orthorhombic MgHg2Te3 (Cmc2_1)
functional: DFT-r2SCAN
average volume per atom: 34.9 Å^3/atom

orthorhombic CdBeTe2 (Pmc2_1)
functional: r2SCAN+rVV10
Cd phonon band center: 101 cm⁻¹
Be phonon band center: 402 cm⁻¹
Te phonon band center: 112 cm⁻¹

Sr2CuAu4Ga3 (P-4m2)
functional: DFT-r2SCAN
real part of the dielectric function at 633 nm: -12
imaginary part of the dielectric constant at a wavelength of 633 nm: 16

Be2ZnCdSe4 (I-4)
functional: DFT-r2SCAN
ρ_calc: 5.062 g/cm3
mean NN distance: 2.323 angstrom
lattice constant a: 5.579 angstrom
cell parameter along the c axis: 10.79 angstrom
average distance between Cd and its 4 nearest neighbours: 2.615 angstrom
average distance between Zn and its 4 nearest neighbours: 2.473 angstrom

orthorhombic Y2Ni2SiC (Immm)
functional: DFT-r2SCAN
Vzz(Si): -3.67 ×10²¹ V/m²
EFG asymmetry (Si): 0.04
Vzz(C): -1.30 ×10²¹ V/m²
EFG asymmetry (C): 0.95

BaNi2Si2 (Cmcm)
functional: DFT-r2SCAN
average Bader volume per Ba atom: 27.4 Å3
average Bader volume per Ni atom: 15.6 Å3
average Bader volume per Si atom: 20.1 Å3

orthorhombic TiRhAs (Pnma)
functional: DFT-r2SCAN
ρ_calc: 8.36 g/cm3
decomposition energy ΔEd (compound minus competing phases): 53 meV/atom
crystal binding energy relative to isolated atoms: 5.29 eV atom⁻¹
density of states at the Fermi energy: 0.14 per eV per atom

BaPt2Se3 (P41212)
functional: DFT-HSE06
computed E_gap: 1.85 eV

monoclinic MnC6O2N6H8 (C2/m)
functional: r2SCAN+rVV10
AFM ordering temperature (TN): 0.92 K
mean-field critical temperature: 5.3 K
asymptotic Curie temperature: -6.2 K

SnB2TiO6 (R-3), Bi substituting for Ti, 1 in 4
functional: DFT-r2SCAN
remark: doubtful: the cells may differ in a second way, such as a distortion that only some of them made, so their differences needn't come from the stated change
ΔE_sub: 6.44 eV

trigonal nickel tantalate (P321)
functional: DFT-HSE06
maximum absolute site-projected moment within Ni spheres: 1.71 Bohr magnetons
experimental value: NiTa2O6 (P42/mnm): ordered moment = 1.6 μB (for Ni, 1.5 K, neutron powder diffraction)

Mn3GeC (Pm-3m)
functional: DFT-r2SCAN
maximum spin moment within an atomic sphere: 3.00 Bohr magnetons

orthorhombic Rb2LiAlSb2 (Ibam)
functional: DFT-HSE06
computed direct band gap: 1.83 eV
computed Eg (with SOC): 1.58 eV
computed direct band gap with SOC: 1.63 eV

monoclinic YCrOTe2 (C2/m)
functional: r2SCAN + spin-orbit coupling
total spin magnetisation (μ₀M_spin): 0.34 T

tetragonal CrO2(110) on a fcc Cu(111) substrate, coincidence cell 3
functional: r2SCAN+rVV10
W_sep: 2.28 J/m²
shortest interatomic distance across the interface: 1.91 angstrom
Φ(CrO2) − Φ(Cu): 1.09 eV

tetragonal KNaNdTaO5 (P4/nmm), Na-site vacancy (VNa)
functional: r2SCAN with HSE06 band edges
zero-phonon line for electron capture in charge state 0: 3.81 eV
Franck-Condon shift dFC for capture of an electron by a center of charge 0: 1.77 eV
average phonon energy ⟨ħω⟩ for electron trapping at a defect of charge 0: 49 meV
lower-bound estimate of the Huang–Rhys parameter S for electron trapping in charge state 0: 36.3
classical CC-diagram barrier to nonradiative electron trapping by a defect of charge 0: 0.59 eV
PL peak position for radiative electron capture by the 0 charge state: 2.04 eV

hexagonal CaMgAg (P-62m)
functional: DFT-r2SCAN
absolute value of eQV_zz/h at the magnesium nucleus: 2.14 MHz
frequency of the uppermost Mg NQR line: 0.587 MHz

tetragonal Sr2CaPd4Sb3 (P-4m2)
functional: DFT-r2SCAN
worst-axis resistivity scaling figure of merit ρ0 × λ: 36.6 ×10⁻¹⁶ Ω m²

cubic nickel(II) chromite
functional: vdW-DF3-opt2
Ni spin moment: 1.25 Bohr magnetons
Cr spin moment: 2.22 Bohr magnetons
experimental value: NiCr2O4 (Fddd): ordered moment = 1.83 μB (for Ni, 2 K, neutron powder diffraction), ordered moment = 1.49 μB (for Cr, 2 K, neutron powder diffraction)

tetragonal RuRh6Pt (P4/mmm)
functional: DFT-r2SCAN
average volume per atom: 13.9 Å^3/atom

orthorhombic Ra2CuO3 (Immm)
functional: r2SCAN+U
ΔE_hull: 0.0 meV/atom
ρ_calc: 8.45 g/cm3
formation energy per atom including spin-orbit coupling: -2.084 eV atom⁻¹

monoclinic tin niobate (C2/c)
functional: DFT-r2SCAN
effective LO phonon energy ħω_LO: 65 meV

tetragonal La3In4Ge (I4/mcm)
functional: DFT-r2SCAN
lanthanum 5d occupation number per atom: 2.2
EF-referenced center of mass of the occupied La 5d partial DOS: -1.63 eV
lanthanum 4f occupation number per atom: 0.1
EF-referenced center of mass of the occupied La 4f partial DOS: -1.00 eV
indium 5s occupation number per atom: 1.1
EF-referenced center of mass of the occupied In 5s partial DOS: -5.20 eV

tetragonal TaMo4Si3 (I4/mcm)
functional: DFT-r2SCAN
Ta 5d partial density of states at the Fermi level per eV per Ta atom: 0.56
Mo 4d partial density of states at the Fermi level per eV per Mo atom: 0.91
Si 3p partial density of states at the Fermi level per eV per Si atom: 0.074

monoclinic barium aluminum oxide (C2), uniaxial strain ∥ [001]: -1.2%
functional: DFT-r2SCAN
remark: doubtful
average volume per atom: 14.8 Å^3/atom
experimental value: unstrained BaAl2O4 (P6322): volume = 14.82 Å³/atom (diffraction)

Sc2SbS (R-3m)
functional: DFT-HSE06
N(E) within ~0.4 eV of EF: 0.353 states/eV per atom

monoclinic Pb2CdO2Br2 (C2/m), temperature: 300 K
functional: r2SCAN+rVV10
lattice thermal conductivity κL: 2.2 W/mK
lattice thermal conductivity without isotope scattering: 2.2 W/mK
polycrystalline lattice thermal conductivity (100 nm grain size): 1.6 W/mK
phonon thermal diffusivity: 1.3 mm²/s
constant-volume heat capacity: 1.67 MJ/(m³ K)
heat-capacity-weighted phonon–phonon linewidth in per cent of frequency: 2.9

orthorhombic SnMoS4 (Pmma), +1.6% isotropic strain within the (010) plane
functional: optB88-vdW
N(E) within ~0.4 eV of EF: 0.371 states/eV per atom

wurtzite zinc telluride (P6_3mc)
functional: r2SCAN+rVV10
remark: without LO-TO splitting
highest Γ-point phonon frequency: 182 cm⁻¹
experimental value: ZnTe (zinc blende, F-43m): highest zone-centre phonon = 177 cm⁻¹ (single crystal, 300 K, off-resonance Raman)

triclinic SnAu2H8 (P-1), uniaxial strain ∥ [100]: -1.6%
functional: r2SCAN+D3(BJ)
total energy per atom referenced to zero strain: 0.386 meV/atom
applied uniaxial stress (σ > 0 for tension): -0.497 GPa

La5TlSeS3 (Cm)
functional: PET-MAD-S 1.6 (machine-learned potential)
average volume per atom: 27.9 Å^3/atom

La3YSe4 (Cmmm)
functional: r2SCAN+rVV10
wavelength of the dip in reflectivity: 400 nm
reflectance at the local minimum of the reflection spectrum: 7 %